First-principles data

| Crystal | Space group | System | Functional | Remark | Result | measured |
|---|---|---|---|---|---|---|
| elpasolite Rb2NaCrF6 | - | Ba incorporated on the Rb sublattice (Ba_Rb), 1 in 6 | r2SCAN+rVV10 | - | net spin magnetization integrated over the cell 10 μB; maximum site-projected spin moment 2.937 μB | - |
| IrPtSi2 | Pmc21 | 1 + 1 superlattice | DFT-PBEsol | - | atomic volume 14 Å^3/atom | - |
| Ba2Pd | Pnma | - | DFT-r2SCAN | - | zz component of the Pd electric-field-gradient tensor in its principal axis system -4.42 ×10²¹ V/m²; electric field gradient asymmetry η at the palladium nucleus 0.74; size of the Pd NMR quadrupolar coupling CQ 70.5 MHz; highest-frequency Pd NQR line 19.5 MHz | - |
| C17H18O3 | P-1 | - | r2SCAN+rVV10 shifted to the HSE06 gap | - | absorption threshold for vertical transitions at α = 1 μm⁻¹ 3.62 eV; computed absorption onset relative to the band gap 0.17 eV; absorption threshold for vertical transitions at α = 10 μm⁻¹ 4.38 eV; α_dir(589 nm) 0.00 per μm; ideal solar cell efficiency for a 0.5 μm thick absorber with direct absorption only 0.7 % | - |
| LaPS4 | P21/m | - | r2SCAN+rVV10 | - | zz component of the La electric-field-gradient tensor in its principal axis system 7.13 ×10²¹ V/m²; electric field gradient asymmetry η at the lanthanum nucleus 0.93; size of the La NMR quadrupolar coupling CQ 35.5 MHz; highest-frequency La NQR line 6.90 MHz; zz component of the P electric-field-gradient tensor in its principal axis system -2.08 ×10²¹ V/m²; electric field gradient asymmetry η at the phosphorus nucleus 0.59 | - |
| CdMgS2 | I-42d | - | DFT-r2SCAN | doubtful: two programs disagree under PBEsol | directional harmonic mean hole mass ⟨1/mh*⟩⁻¹ 0.574 m₀ | - |
| Ag2GeTe2Se | Cmc21 | - | HSE06 with spin–orbit coupling | - | intrinsic a-axis thermopower at 300 K -681 μV/K; intrinsic a-axis thermopower at 600 K -341 μV/K; intrinsic a-axis thermopower at 900 K -221 μV/K; Seebeck coefficient along b at zero doping and T = 300 K -648 μV/K; Seebeck coefficient along b at zero doping and T = 600 K -294 μV/K; Seebeck coefficient along b at zero doping and T = 900 K -165 μV/K | - |
| HfVGe | P4/nmm | - | DFT-r2SCAN | - | percent change in lattice parameter a per 1% change in volume 0.36; Δc/c0 in percent at a ΔV/V0 of 1% 0.28 | - |
| CuH8C10O4F6 | P-1 | - | r2SCAN+rVV10 | - | H–C nearest-neighbor distance 1.08 Å; C–O nearest-neighbor distance 1.27 Å; C–F nearest-neighbor distance 1.34 Å; Cu–O nearest-neighbor distance 1.91 Å | - |
| Fe2O(PO4) | C2/c | - | GW (G0W0 from HSE06) | - | quasiparticle weight at the valence band maximum 0.64; spectral weight of the quasiparticle peak at the CBM 0.63 | - |
| ErOsIr(101) | Imma | - | DFT-r2SCAN | - | workfunction 3.0 eV | - |
| FeCoP | P4/nmm | - | DFT-r2SCAN | - | ε2 at 0.5 eV excluding the intraband (Drude) term 41; ε2 at 0.75 eV excluding the intraband (Drude) term 27; ε2 at 1 eV excluding the intraband (Drude) term 24; ε2 at 1.25 eV excluding the intraband (Drude) term 28; ε2 at 1.5 eV excluding the intraband (Drude) term 35; ε2 at 2 eV excluding the intraband (Drude) term 27 | - |
| BaBiO2(NO3) | Cm | holes in the valence band | HSE06 with spin–orbit coupling | - | maximum power factor divided by relaxation time at 300 K 6.1 ×10¹⁰ W/(m K² s); maximum power factor divided by relaxation time at 600 K 13 ×10¹⁰ W/(m K² s); maximum power factor divided by relaxation time at 900 K 18 ×10¹⁰ W/(m K² s) | - |
| RbScO2 | P63/mmc | at 1.5 GPa | DFT-PBEsol | without LO-TO splitting | highest Γ-point phonon frequency 591 cm-1 | - |
| Au3O4 | P21/c | - | DFT-r2SCAN | - | average partial charge on gold by Bader partitioning 1.10 e; average partial charge on oxygen by Bader partitioning -0.83 e | - |
| SrCaSb | I4/mmm | - | DFT-r2SCAN | - | hole Fröhlich mass 1.6 m₀; electron effective mass in the Fröhlich model 0.31 m₀ | - |
| layered double perovskite La2CuSnO6 | - | - | DFT-HSE06 | - | largest absolute integrated magnetization in any Cu atomic sphere 0.70 μB | - |
| NiN2Se2 | C2/m | holes in the valence band | r2SCAN with spin–orbit coupling | The undoped crystal's own electrons and holes change the coefficient by 10 μV/K or more up to 10²⁰ per cm³ at 300 K, up to 10²⁰ at 600 K and up to 10²⁰ at 900 K, and the second set's often at heavier doping and lower temperature too. Those values, of which some even have their sign reversed, hang on the gap, and on giving electrons and holes the same relaxation time. r2SCAN usually makes a gap too narrow. HSE06 gives these bands a gap of 0.30 eV | thermopower at 600 K for a doping level of 1e+18 cm⁻³ -75 μV/K; thermopower at 600 K for a doping level of 1e+19 cm⁻³ -68 μV/K; thermopower at 600 K for a doping level of 1e+20 cm⁻³ -8 μV/K; thermopower at 600 K for a doping level of 1e+21 cm⁻³ 45 μV/K | - |
| barium peroxide (001) (I4/mmm) covered by strontium cyanamide (01-12) (R-3m) | - | - | r2SCAN+rVV10 | - | work per unit area to separate the interface into two free surfaces 0.71 J m-2; minimum distance across the interface d_min 2.45 Å; dipole-induced potential shift at the interface -0.04 eV | - |
| GePTe | Pnna | - | r2SCAN+rVV10 | - | number of 5s electrons per tellurium atom in filled states 1.8; occupied Te 5s band center relative to the valence band maximum -10.62 eV; number of 5p electrons per tellurium atom in filled states 4.2; occupied Te 5p band center relative to the valence band maximum -2.21 eV | - |
| SrZnV2O7 | P21/c | - | DFT-r2SCAN | - | optical permittivity ε_opt 3.85; ionic permittivity 6.27; refractive index 1.96; linear birefringence 0.067; below-gap reflectance 0.105; electronic polarisability 17.1 Å³ per formula unit | - |
| Ag2AuPS4 | Fmm2 | - | DFT-r2SCAN | - | energy above the hull (EAH) 59 meV/atom; cohesive energy per atom 3.22 eV atom⁻¹; D_calc 5.32 g/cc; formation energy per atom including spin-orbit coupling -0.169 eV atom⁻¹ | - |
| Ni6In2C | P4/mmm | - | DFT-r2SCAN | metallic, and in good metals electrons carry most of the heat | Pugh's ratio B/G 2.71; longitudinal sound velocity 5.36 km s⁻¹; transverse wave speed cT 2.67 km s⁻¹; mean sound speed 2.99 km s⁻¹; Debye temperature θD 390 K; κ_min 1.1 W/mK | - |
| Ba4GaSbO8 | Cmmm | - | DFT-r2SCAN | - | elastic shear modulus 48.8 GPa; Young's modulus (Y) 126 GPa; Poisson's ratio 0.29; D_calc 6.54 g/cc; B 98.6 GPa; Ranganathan–Ostoja-Starzewski anisotropy index 0.29 | - |
| terbium iron borate | R32 | - | DFT-HSE06 | 4f moments left out | largest absolute integrated magnetization in any Fe atomic sphere 4.08 μB | TbFe3(BO3)4 (P3121): ordered moment 4.4 μB (for Fe, roughly, at 2 K, by neutron diffraction, on a powder) |
| LiMg2Tl | Fm-3m | electron carriers | r2SCAN with spin–orbit coupling | The undoped crystal's own electrons and holes change the coefficient by 10 μV/K or more up to 10²¹ per cm³ at 300 K, up to 10²¹ at 600 K and up to 10²¹ at 900 K, and the second set's often at heavier doping and lower temperature too. Those values hang on the overlap, and on giving electrons and holes the same relaxation time. r2SCAN can close a real gap. HSE06 gives these bands no gap | thermopower at 300 K for a doping level of 1e+18 cm⁻³ -5 μV/K; thermopower at 300 K for a doping level of 1e+19 cm⁻³ -5 μV/K; thermopower at 300 K for a doping level of 1e+20 cm⁻³ -5 μV/K; thermopower at 300 K for a doping level of 1e+21 cm⁻³ -8 μV/K | - |
| alpha-cerium | - | - | PBEsol with spin–orbit coupling | - | rms Fermi velocity 0.32 ×10⁶ m/s; ω_log 10 meV; coupling-weighted RMS phonon energy 12 meV; product λ⟨ω²⟩ of electron-phonon coupling strength and mean-square phonon energy 36 meV²; phonon energy ħω where cumulative λ(ω) reaches λ/2 10 meV; high-energy cut-off of the phonon spectrum 17 meV | - |
| aluminum arsenide (110) (F-43m) deposited on zinc selenide (110) (F-43m) | - | - | r2SCAN+rVV10 | this method missed its lab check | conduction-band edge of the film above that of the substrate 0.39 eV | - |
| dicesium neptunyl tetrachloride | C2/m | - | r2SCAN+rVV10 | - | energy above the hull (EAH) 0.0 meV/atom; cohesive energy per atom 4.42 eV atom⁻¹; D_calc 4.45 g/cc; formation energy per atom including spin-orbit coupling -2.500 eV atom⁻¹ | formation enthalpy -2056.1 kJ/mol (298.15 K) |
| ZrFeAl2 | P21/m | - | DFT-r2SCAN | - | plasma energy ħω_p 2.23 eV; rms Fermi velocity ⟨v_F²⟩^(1/2) 3.06 ×10⁵ m/s; resistivity–mean free path product (ρλ) 32.1 ×10⁻¹⁶ Ω m²; minimum plasma frequency 1.46 eV; maximum plasma energy ħω_p 2.62 eV; electrical resistivity times electron mean free path (ρ·λ) for transport along the best axis 24.5 ×10⁻¹⁶ Ω m² | - |
| Ni3Au2CuSn2 | Pm | +1.2% uniaxial strain along [100] | optPBE-vdW | - | density of states within about 0.2 eV of the Fermi energy 0.557 states/eV per atom | - |
| K2Se2O7 | C2/c | - | DFT-r2SCAN | - | percent change in lattice parameter a per 1% change in volume 0.35; Δb/b (%) per 1% ΔV/V 0.35; Δc/c0 in percent at a ΔV/V0 of 1% 0.28 | - |